Simulation summary

Crystal  Symmetry  System  experiment  Theory  Remark  Result
Gd2Ge2O7  P1  -  -  DFT (r2SCAN)  the magnetic order is undecided  magnetic moment per atom 0.0 μB per atom
amorphous Al/Ti-doped GeO2 (12 cation % Al and 7 cation % Ti)  -  -  -  DFT (r2SCAN)  a learned potential made the glass  total dielectric constant (electronic + ionic) 6.046
Ba2Pd2Sn  C2/c  -  -  DFT (r2SCAN)  -  free-carrier plasma frequency 2.22 eV; rms electron group velocity at E_F 2.83 ×10⁵ m/s; resistivity–mean free path product (ρλ) 31.1 ×10⁻¹⁶ Ω m²; minimum plasma frequency 1.71 eV; highest plasma frequency ω_p in any direction 2.59 eV; resistivity × MFP along the best axis 25.0 ×10⁻¹⁶ Ω m²
Tl6PbCl8  R-3  -  -  r2SCAN+rVV10  -  conduction-band effective mass parallel to the ab plane 1.7 m_e; electron effective mass along c 0.80 m_e
Na2GeO3  Cmc21  -  -  derived from HSE06, and from the study of self-trapping (r2SCAN, with the carrier's self-interaction removed), with any spin-orbit correction  -  calculated separation of the self-trapped hole level from the CBM (any SOC correction included in the gap) 2.92 eV
LaRh2B2C  I4/mmm  -  -  DFT (r2SCAN)  -  EFG tensor eigenvalue V_zz for B -1.52 ×10²¹ V/m²; quadrupole asymmetry parameter for boron 0.00; B quadrupolar coupling constant C_Q (absolute value) 1.49 MHz; max. NQR freq. (B) 0.746 MHz; EFG tensor eigenvalue V_zz for C -2.40 ×10²¹ V/m²; quadrupole asymmetry parameter for carbon 0.00
C5H4N4S  Ibam  -  -  hybrid DFT (HSE06)  -  calculated minimum direct band gap 3.12 eV; calculated SOC-corrected band gap 3.10 eV
CaCo2GeN  Cmcm  -  -  DFT (r2SCAN)  -  Co quadrupolar coupling constant C_Q (absolute value) 57.6 MHz; max. NQR freq. (Co) 12.2 MHz; EFG tensor eigenvalue V_zz for Ge 5.46 ×10²¹ V/m²; quadrupole asymmetry parameter for germanium 0.13; Ge quadrupolar coupling constant C_Q (absolute value) 25.9 MHz; max. NQR freq. (Ge) 4.31 MHz
Y4GaAlO  Cmcm  -  -  DFT (r2SCAN)  -  Al quadrupolar coupling constant C_Q (absolute value) 2.61 MHz; max. NQR freq. (Al) 0.775 MHz; EFG tensor eigenvalue V_zz for O 4.36 ×10²¹ V/m²; quadrupole asymmetry parameter for oxygen 0.01; O quadrupolar coupling constant C_Q (absolute value) 2.70 MHz; max. NQR freq. (O) 0.809 MHz
C15H17BrO3S  P-1  -  -  r2SCAN+rVV10  -  convex hull distance ΔE_hull 179 meV/atom; E_coh per atom 4.75 eV per atom; ρ 1.70 g cm⁻³
B substituting for Ge at the NiGe(010)/Ge(001) interface  -  0.78 × 10¹⁴ atoms per square centimeter  -  DFT (r2SCAN)  the Fermi level reaches a band edge; an idealized interface; this method failed its lab check  Δφ_Bn, doped minus clean interface 0.01 eV
β-Mo2N  -  -  -  revPBE+D3  -  spin moment of molybdenum 0.00 μB
HfSiO4  I41/amd  pair made of Al incorporated on the Si sublattice and antisite Si on the Hf sublattice  -  hybrid DFT (HSE06)  Al_Si–Si_Hf(+1) can rearrange into a lower defect; Al_Si–Si_Hf can rearrange into a lower defect; the host may rearrange around Al_Si–Si_Hf(+1)  (+/0) donor level above the valence band 0.52 eV; (+/0) donor level below the conduction band 6.72 eV
Ti3Co2Zn3  P-62m  -  -  DFT (r2SCAN)  -  Ti-3d N(E_F) per eV per Ti atom 0.84; Co-3d N(E_F) per eV per Co atom 0.30; Zn-3d N(E_F) per eV per Zn atom 0.014
PdTe  R3m  -  -  DFT (r2SCAN)  -  CIELAB lightness L* 82; a* value -2; CIE b* 2; CIELAB chroma C* 3
VMn2Pd6  Fmmm  -  -  DFT (r2SCAN)  -  calculated band gap 0.0 eV
Sc3InS6  R3  Mg incorporated on the Sc sublattice, Wyckoff position 3a (0, 0, 0)  -  r2SCAN with HSE06 band edges  further charges may be stable  (3+/-) transition level above the valence band 0.34 eV; (3+/-) transition level below the conduction band 2.07 eV
HoTe2O5Cl  P-1  -  -  hybrid DFT (HSE06)  4f levels left out  calculated monolayer bandgap E_g 4.04 eV
LaBiO4  P21/c  at 300 K  -  DFT (r2SCAN)  -  phononic part of the thermal conductivity 3.9 W/(m·K); κ_L (isotopically pure) 3.9 W/(m·K); κ_ph with boundary scattering for 100 nm grains 2.7 W/(m·K); thermal diffusivity α (lattice only) 1.7 mm²/s; heat capacity at constant volume (C_v) 2.28 MJ/(m³ K); heat-capacity-weighted anharmonic phonon linewidth as a percentage of frequency 2.3
Zr6IrSe2  P-62m  -  -  DFT (r2SCAN)  -  shear modulus G 65.3 GPa; Young modulus 168 GPa; Poisson ratio 0.29; ρ 8.26 g cm⁻³; bulk modulus 131 GPa; universal anisotropy index A^U 0.08
RbAgPu2S4  Cmcm  -  -  r2SCAN+rVV10  -  m_e* along a 2.8 m_e; electron effective mass along c 7.2 m_e; conduction-band effective mass along b 8.0 m_e
EuF2  Fm-3m  -  volume = 16.23 Å³/atom (diffraction)  BEEF-vdW  -  volume per atom 18 Å3/atom
ZnSnSbAs  Cc  -  -  r2SCAN+rVV10  -  average phonon wavenumber 143 cm⁻¹; Debye temp. (from avg. phonon frequency) 274 K; largest phonon band gap 13 cm⁻¹; zero-point vibrational energy 26.6 meV/atom; c_v at 298 K 0.250 J/(g K)
GaGeAsSe  P3m1  -  -  r2SCAN and r2SCAN+rVV10  -  largest linear electro-optic coefficient 2.36 pm/V; largest product of the cubed refractive index and the Pockels coefficient 59.7 pm/V; maximum electro-optic figure of merit n³r/ε (ε along the field) 6.32 pm/V